| Compound | Symmetry | System | Theory | Remark | Result | experimental value |
|---|---|---|---|---|---|---|
| Pt<sub>6</sub>AgAu | P4/mmm, #123 | superlattice with a 1 + 1 repeat | EAM (force field) | - | shear modulus (Hill average) 54.57 GPa; Young's modulus (Hill average) 152.8 GPa; Poisson's ratio (Hill average) 0.400; longitudinal speed of sound in a polycrystal 4.038 km/s; transverse speed of sound in a polycrystal 1.650 km/s; elastic Debye temperature 224.1 K | - |
| SrBe4O5 | Cmm2 | - | HSE06 hybrid DFT | - | calculated least direct gap 5.24 eV | - |
| Fm-3m LiCl(100) on P21/m HfSe3(001) | - | - | r²SCAN+rVV10 | - | work of separation 0.27 J/m²; shortest distance across 3.19 Å; interface dipole 0.22 eV | - |
| Ca<sub>0.5</sub>Pb<sub>0.5</sub>Zr<sub>0.5</sub>Hf<sub>0.5</sub>O<sub>3</sub>/LaAl<sub>0.5</sub>Sc<sub>0.5</sub>O<sub>3</sub> heterojunction on KTaO<sub>3</sub>(001) | - | - | a dielectric-dependent hybrid + SOC | this method failed a lab check: barrier for electrons | electron barrier from the first layer into the second 0.749 eV | - |
| zinc-blende ZnS | F-43m, #216 | Al<sub>Zn</sub>-Al<sub>Zn</sub> associate | HSE06 hybrid DFT | - | binding energy (positive if they attract) (Al_Zn(+1) + Al_Zn(+1) → Al_Zn–Al_Zn(+2)) -0.48 eV; binding energy (positive if they attract) (Al_Zn(+1) + Al_Zn(+1) + 2 e⁻ → Al_Zn–Al_Zn(0)) 0.24 eV | - |
| a-Al<sub>20.6</sub>Hf<sub>16.2</sub>O<sub>63.2</sub> | - | - | r²SCAN with HSE06's shift | a learned potential made the glass | calculated Tauc gap 5.816 eV; refractive index at 633 nm 1.896 | - |
| cesium thiocyanate (CsSCN) | Pnma, #62 | Cl<sub>S</sub> defect, in equilibrium with the host's decomposition products | r²SCAN+rVV10 with HSE06 band edges | - | formation energy with Fermi level in mid gap 2.10 eV | - |
| Ac<sub>2</sub>Ni<sub>2</sub>I | P-6m2, #187 | - | r²SCAN+rVV10 | - | states at the Fermi level 0.78 per eV per atom | - |
| Si<sub>4</sub>C<sub>3</sub>Ge | P-43m, #215 | +3% (001) biaxial strain | MS-PBEl | - | energy relative to the unstrained cell 20.62 meV/atom; mean in-plane stress, positive in tension 8.609 GPa | - |
| kyanite (Al2SiO5) | P-1 | holes | r²SCAN + SOC | - | Seebeck coefficient at 900 K (doping 1e+18 per cm³) 792 μV/K; Seebeck coefficient at 900 K (doping 1e+19 per cm³) 593 μV/K; Seebeck coefficient at 900 K (doping 1e+20 per cm³) 395 μV/K; Seebeck coefficient at 900 K (doping 1e+21 per cm³) 199 μV/K | - |
| C<sub>16</sub>H<sub>8</sub>Cl<sub>3</sub>Cu<sub>2</sub>N<sub>4</sub>S<sub>4</sub>Se<sub>4</sub> | P-1, #2 | - | r²SCAN+rVV10 | - | bulk modulus 18 GPa | - |
| IrSbAs | P2<sub>1</sub>/c, #14 | - | r2SCAN meta-GGA | - | bulk modulus 149 GPa | - |
| Na4MgSi2Se6 | C2 | -1% uniaxial strain along [100] | r2SCAN meta-GGA | - | calculated smallest direct gap 3.352 eV | unstrained Na4MgSi2Se6 (C2): band gap = 2.85 eV (UV-vis-NIR diffuse reflectance) |
| ordered GeTe<sub>0.5</sub>Se<sub>0.5</sub> | R3m, #160 | H<sub>i</sub> defect | HSE06 hybrid DFT | - | transition level above valence band (0/-1) 0.01 eV; transition level below conduction band (0/-1) 0.44 eV | - |
| Ti6NiSn2 | P-62m | - | r2SCAN meta-GGA | - | states at the Fermi level per eV per atom of its element (Ti 3d) 0.71; states at the Fermi level per eV per atom of its element (Ni 3d) 0.25; states at the Fermi level per eV per atom of its element (Sn 5s) 0.008; states at the Fermi level per eV per atom of its element (Sn 5p) 0.14 | - |
| La3PtTe2 | I4/mmm | - | r²SCAN+rVV10 | - | reflectance (450 nm) 29 %; reflectance (550 nm) 22 %; reflectance (633 nm) 23 %; reflectance (650 nm) 23 % | - |